Simulation summary

1. orthorhombic CaLaIr2Zn intermetallic in Imm2, #44: r²SCAN states at the Fermi level 0.40 per eV per atom
2. tetragonal tricalcium aluminate in I4/mmm, #139, n-type conduction: HSE06+SOC Seebeck coefficient at 300 K (doping 1e+18 per cm³) -429 μV/K, Seebeck coefficient at 300 K (doping 1e+19 per cm³) -238 μV/K, Seebeck coefficient at 300 K (doping 1e+20 per cm³) -96 μV/K, Seebeck coefficient at 300 K (doping 1e+21 per cm³) -43 μV/K
3. C3H3IN2O3 in P21/m: rVV10 energy of formation -0.13 eV per atom
4. zinc-blende indium antimonide: HSE06 calculated band gap 0.31 eV [experiment: band gap = 0.18 eV (zincblende, 298 K)]
5. tetragonal Tc2Al intermetallic in I4/mmm, #139: r²SCAN net moment 0.00 μB per atom
6. C-type yttrium oxide, carbon-for-oxygen substitution: r2SCAN with HSE06 band edges (remark: further charges may be stable) emission width at 300 K (hole capture at charge 0) 0.71 eV
7. Mg5TeSe4 in I-4m2, (001) surface, ending in half a plane of Mg over Se, Mg, Se, Mg, Se, Mg and Se, from the bulk band edges: r2SCAN+rVV10 surface electron affinity 3.03 eV
8. Y2Ir5AlB2 in P4/mbm: r²SCAN volume 14.3 Å³ per atom
9. tetragonal CoPt2Pd2 intermetallic in I4mm, #107: EAM (force field) elastic constant C44 90.31 GPa, Poisson's ratio (Hill average) 0.377, longitudinal speed of sound in a polycrystal 4.643 km/s, transverse speed of sound in a polycrystal 2.062 km/s, elastic Debye temperature 287.1 K
10. triclinic BaV3(BO3)4 in P1, #1: r2SCAN+U energy of formation -2.68 eV per atom
11. orthorhombic GeTaS4 in Imm2, #44: r2SCAN+rVV10 energy of formation -0.76 eV per atom
12. orthorhombic yttrium ruthenium silicide (Y3Ru2Si3) in Cmcm, #63: r²SCAN mean Bader basin volume (Y) 15.7 Å³, mean Bader basin volume (Ru) 22.5 Å³, mean Bader basin volume (Si) 20.7 Å³
13. orthorhombic InGaNAs in Pmm2, #25: HSE06 (remark: doubtful: it includes the strain energy of another functional's geometry) energy of formation -0.10 eV per atom
14. trigonal selenium: HSE06@PBE calculated smallest direct gap 1.692 eV [experiment: smallest direct gap = 1.95 eV (at an unstated temperature)]
15. Hf2Zr2Co4ZnCd in C2: HSE06 energy of formation 0.00 eV per atom
16. Mg2NiI6 in P-31m: r2SCAN+U+rVV10 quadrupole coupling size (Ni) 0.486 MHz, highest NQR line (Ni) 0.243 MHz, field gradient Vzz (I) 11.8 ×10²¹ V/m², field gradient's asymmetry (I) 0.42, quadrupole coupling size (I) 196 MHz, highest NQR line (I) 56.9 MHz